First-principles data

At the DFT-r2SCAN level, tetragonal Zr₂VAl [P4/mmm] shows a magnetisation of 0.29 T and a spin polarisation at Fermi level of -70 %. At the DFT-r2SCAN level, monoclinic FeCo₃P₄ [Pm] shows a magnetisation of 0.036 T and a spin polarisation at Fermi level of 48 %. At the DFT-r2SCAN level, tetragonal Ti₄CuZn₅ [P4/mmm] shows a magnetisation of 0.007 T and a spin polarisation at Fermi level of 3 %. According to DFT-r2SCAN, rhombohedral FeNi₆Pt₁₂ [R3̄] has a magnetisation of 0.54 T and a spin polarisation at Fermi level of -35 %. At the DFT-r2SCAN level, monoclinic La₄Sn₂P [C2/m] shows a magnetisation of 0.076 T and a spin polarisation at Fermi level of 1 %. According to DFT-r2SCAN, tetragonal Ni₁₂Zn₃Al [P4/mmm] has a magnetisation of 0.35 T and a spin polarisation at Fermi level of -60 %. Measurements on Fe0.9O (alloy, Fm-3m) find a saturation magnetisation of 0.276 T (low temperature, anomalous ferromagnetic-like off-stoichiometric sputtered film, antiferromagnetic in bulk, SQUID magnetometry). According to r²SCAN+U, triclinic Fe₉O₁₀ [P1̄] has a magnetisation of 0.35 T. At the DFT-r2SCAN level, La3Rh [Pnma] shows a magnetisation of 0.056 T and a spin polarisation at Fermi level of 6 %. At the r²SCAN+U level, Cr5O9 [P-1] shows a magnetisation of 1.03 T and a spin polarisation at Fermi level of 100 %. At the DFT-r2SCAN level, tetragonal Sr₂MgOsO₆ [I4/m] shows a magnetisation of 0.19 T and a spin polarisation at Fermi level of 100 %. At the r²SCAN+rVV10 level, triclinic Gd(NO₃)₃·6H₂O [P1̄] shows a magnetisation of 0.28 T. According to DFT-r2SCAN, orthorhombic Eu₃NbN₄ [Fmm2] has a magnetisation of 1.86 T and a spin polarisation at Fermi level of 100 %. According to r²SCAN+U, triclinic Cs₂Ni(NO₃)₄ [P1̄] has a magnetisation of 0.077 T. According to DFT-r2SCAN, monoclinic Ba₃ScAl₂O₈ [C2/m] has a magnetisation of 0.055 T. According to DFT-r2SCAN, tetragonal MgNi₂O₄ [I4₁/a] has a magnetisation of 0.34 T. At the DFT-r2SCAN level, tetragonal Mn₄Ni₁₅Ga [P4/mmm] shows a magnetisation of 1.21 T and a spin polarisation at Fermi level of -35 %. At the DFT-r2SCAN level, orthorhombic Sr₂Ca₅Ag₂ [Cmce] shows a magnetisation of 0.021 T and a spin polarisation at Fermi level of 14 %. At the r²SCAN+U level, RbV2(PO4)3 [C2] shows a magnetisation of 0.10 T. According to DFT-r2SCAN, monoclinic Ca₈Mg₂Ni [C2/m] has a magnetisation of 0.00 T and a spin polarisation at Fermi level of -6 %. According to r²SCAN+U, monoclinic Lu₂CuB₄O₁₀ [P2₁/c] has a magnetisation of 0.078 T. Measurements on Ni0.75Pt0.25 (alloy) find a saturation moment per atom of 0.44 μB. According to DFT-r2SCAN, monoclinic Ni₃Pt [C2/m] has a magnetisation of 0.64 T and a spin polarisation at Fermi level of -58 %. According to DFT-r2SCAN, MnNb3Se6 [P6322] has a magnetisation of 0.24 T and a spin polarisation at Fermi level of 44 %. According to r²SCAN+rVV10, monoclinic K₃CrPu₂Se₆ [C2/m] has a magnetisation of 0.45 T. At the r²SCAN+rVV10 level, monoclinic Na₃CrV₂Te₆ [C2/m] shows a magnetisation of 0.27 T and a spin polarisation at Fermi level of 73 %. In the lab, MnRhP (P-62m) shows a saturation moment per atom of 1.067 μB (single crystal, 2 K, SQUID magnetometry). At the DFT-r2SCAN level, MnRhP [Pnma] shows a magnetisation of 0.97 T and a spin polarisation at Fermi level of -20 %. At the r²SCAN+U level, triclinic Li₂CaNpCl₈ [P1̄] shows a magnetisation of 0.11 T. At the DFT-r2SCAN level, orthorhombic V₃Cr₂Ga₃ [Imm2] shows a magnetisation of 0.24 T and a spin polarisation at Fermi level of 16 %. According to r²SCAN+U, monoclinic Li₂SrNpCl₈ [P2/m] has a magnetisation of 0.11 T. According to r²SCAN+rVV10, Tl3Cu2SnBr9 [P-3m1] has a magnetisation of 0.010 T and a spin polarisation at Fermi level of -60 %. At the DFT-r2SCAN level, monoclinic Na₂UZr₂S₆ [C2/m] shows a magnetisation of 0.16 T and a spin polarisation at Fermi level of 9 %. At the r²SCAN+rVV10 level, PbIn2NpCl8 [P2/m] shows a magnetisation of 0.093 T. According to r²SCAN+U, tetragonal Ca₃Ni₂V₃O₁₂ [I4̄2d] has a magnetisation of 0.15 T.